γ′-TaCo3, +1% uniaxial strain along [001]
functional: PBEsol
average volume per atom: 11.6 Å3/atom
lab value: unstrained TaCo3 (Pm-3m): volume = 12.36 Å³/atom (diffraction)

H2B2P2O7 (P21212)
functional: HSE06
theoretical direct gap Eg^dir: 8.42 eV

Sc2TcBe (Fm-3m)
functional: PBEsol with the coupling to phonons
linear specific heat coefficient: 11.37 mJ/(mol K²)

LiWN2H2 (P3m1)
functional: vdW-DF3-opt2
average volume per atom: 8.8 Å3/atom

CoNi2H2 (P-3m1)
functional: r2SCAN
total magnetic moment per atom: 0.44 μB/atom

cadmium metagermanate ilmenite (R-3)
functional: r2SCAN
theoretical density: 6.83 g/cc
signed distance to the hull of all other phases (positive above): 12 meV atom⁻¹
atomization energy per atom: 4.33 eV per atom
lab value: CdGeO3 (diopside type, C2/c): density = 5.7 g/cm³ (direct density measurement)

CaMnAs (P4/nmm)
functional: PBE
ΔHf: -0.60 eV per atom

Be3Al3C3N (R3m)
functional: r2SCAN
theoretical density: 2.86 g/cc
signed distance to the hull of all other phases (positive above): 61 meV atom⁻¹
atomization energy per atom: 5.45 eV per atom

chromium antimonate (CrSbO4) (I41md)
functional: r2SCAN
theoretical density: 6.09 g/cc
signed distance to the hull of all other phases (positive above): -113 meV atom⁻¹
atomization energy per atom: 4.85 eV per atom

Li4Mo5O10 (C2/m)
functional: r2SCAN+U
theoretical band-gap energy: 0.81 eV

Tl2Cu3O4 (I4/mmm)
functional: a learned potential, which relaxed it where DFT didn't
volume V from ML-potential-only geometry optimization: 16.69 Å3/atom
E_form (relaxed and evaluated with an ML potential): -0.637 eV per atom
energy above hull after MLIP-only relaxation: 69 meV atom⁻¹

15R-carborundum
functional: PBEsol
average volume per atom: 10.4 Å3/atom
lab value: SiC (P3m1): volume = 10.33 Å³/atom (diffraction)

HfGeF8 (Cccm)
functional: r2SCAN+rVV10
theoretical density: 5.06 g/cc
signed distance to the hull of all other phases (positive above): 14 meV atom⁻¹
atomization energy per atom: 5.12 eV per atom

K2LiBP2 (Immm)
functional: DD-RSH-CAM
theoretical band-gap energy: 1.89 eV

ZrNb2B6 (P6/mmm)
functional: r2SCAN
theoretical density: 6.60 g/cc
signed distance to the hull of all other phases (positive above): 0 meV atom⁻¹
atomization energy per atom: 7.05 eV per atom
D(EF): 0.23 per eV per atom

Cd3HgTe4 (Pm), -3% uniaxial strain along [010]
functional: PBE
strain energy per atom: 4.071 meV atom⁻¹
stress along the uniaxial loading direction (positive for tension): -1.173 GPa

BeZnS2 (P-4m2)
functional: PBEsol
lowest Γ-point phonon frequency excluding acoustic modes (imaginary reported as negative): 144.7 cm-1

CsFeGeO4 (P63)
functional: r2SCAN+U
maximum on-site magnetic moment: 3.80 μB
saturation magnetization: 0.00 T
energy of the lowest non-ferromagnetic order relative to the ferromagnetic state: -14 meV per magnetic atom

PdAsSe (P213), on the lattice of NiAsSe
functional: PBEsol
density of electronic states g(E) within roughly 0.4 eV on either side of the Fermi level: 0.403 states/eV per atom

Li17Sr2 (R-3m)
functional: PBEsol
theoretical density: 1.06 g/cc
D(EF): 0.60 per eV per atom

Mn4Se3S (Pmm2)
functional: r2SCAN+rVV10
DOS effective mass of electrons mde: 2.24 m_e
m*e along the lightest axis: 0.62 m_e
largest principal value of the conduction-band effective mass tensor: 2.62 m_e
vertical energy gap from the conduction band edge to the next band up: 0.00 eV
hole density-of-states effective mass: 0.63 m_e
smallest principal effective mass of holes: 0.32 m_e

RhBO3 (R-3c)
functional: r2SCAN
average volume per atom: 9.0 Å3/atom

Ba4Fe4O9F2 (P2)
functional: r2SCAN
total magnetic moment per atom: 0.00 μB/atom

cadmium germanium nitride (CdGeN2) (R-3m)
functional: mBJ
electron band mass: 0.16 m_e

C15 HfZn2
functional: PBE
total magnetic moment per atom: 0.25 μB/atom

CdCl2-type CdBr2 (R-3m), at 4 GPa
functional: PBE+D3(BJ)
lowest Γ-point phonon frequency excluding acoustic modes (imaginary reported as negative): 91.91 cm-1
average κL at 300 K: 2.792 W m-1 K-1
lattice thermal conductivity κ⊥ (normal to c) at 300 K: 3.007 W m-1 K-1
c-axis component of the lattice thermal conductivity tensor at 300 K: 2.362 W m-1 K-1
isotopically pure lattice thermal conductivity κ_pure at 300 K, averaged over x, y and z: 2.807 W m-1 K-1

VFe2 (I4/mmm)
functional: r2SCAN, from the Fermi surface
average unscreened plasma frequency: 4.59 eV

TiSiC2 (P63mc)
functional: PBEsol
remark: doubtful
ε(0): 24.4

bcc elemental tantalum, +1% biaxial strain in the (001) plane
functional: PBEsol
density of electronic states g(E) within roughly 0.2 eV on either side of the Fermi level: 1.322 states/eV per atom
Fermi-surface average of vF: 6.039 10⁵ m/s
Drude plasma energy ħω_p averaged over directions: 8.998 eV
in-plane Drude plasma frequency: 8.911 eV
intraband plasma energy for polarisation parallel to the c axis: 9.170 eV
product of resistivity and electron mean free path, averaged over directions: 4.164 10⁻¹⁶ Ω m²
lab value: unstrained Ta (Im-3m): plasma energy = 7.2 eV (295 K, Drude fit)

Ba5Ge3 (I4/mcm)
functional: r2SCAN
√⟨v_F²⟩: 2.86 10⁵ m/s

HgTe (P3221), -2% biaxial strain in the (0001) plane
functional: PET-OMat-S+D3(BJ) (machine-learned potential)
lowest Γ-point phonon frequency excluding acoustic modes (imaginary reported as negative): 29.85 cm-1

Al3NP2 (P3m1), +1.6% biaxial strain in the (11-20) plane, other dimensions held
functional: PET-OMat-S (machine-learned potential)
strain energy per atom: 6.441 meV atom⁻¹
mean in-plane stress σ∥ (positive = tensile): 3.563 GPa